Within r2SCAN, cubic Ni5 Pt1 Se8 (space group F-43m) is found to have a volume of 18.1 Å³/atom.
Within r2SCAN+rVV10, monoclinic Er1 S4 Sm1 Tl2 (space group P2/m) is found to have a volume of 26.0 Å³/atom.
orthorhombic Mg1 N4 Na4 W1 (space group I222) was studied in HSE06, where its volume equals 15.0 Å³/atom.
Within PBEsol, TaTiNb5Pd (space group Immm) (+1.2% uniaxial strain along [100]) is found to have a volume of 16.9 Å³/atom.
tetragonal Re3 Ta5 (space group P4/mmm) was studied in PET-OMat-S (machine-learned potential), where its volume equals 16.9 Å³/atom.
Sr2TaNO3 (space group Immm) (+3% biaxial strain in the (001) plane) was studied in HSE06, where its volume equals 15.3 Å³/atom.
Within r2SCAN, trigonal Al1 In1 Mn1 O6 Sc1 (space group P3m1) is found to have a volume of 10.9 Å³/atom.
Within PBEsol, tetragonal Cr1 Mg1 O4 (space group I4_1/amd) is found to have a volume of 11.2 Å³/atom. Measurements on Cr1 Mg1 O4 (Cmcm) find a volume of 11.78 Å³/atom (diffraction).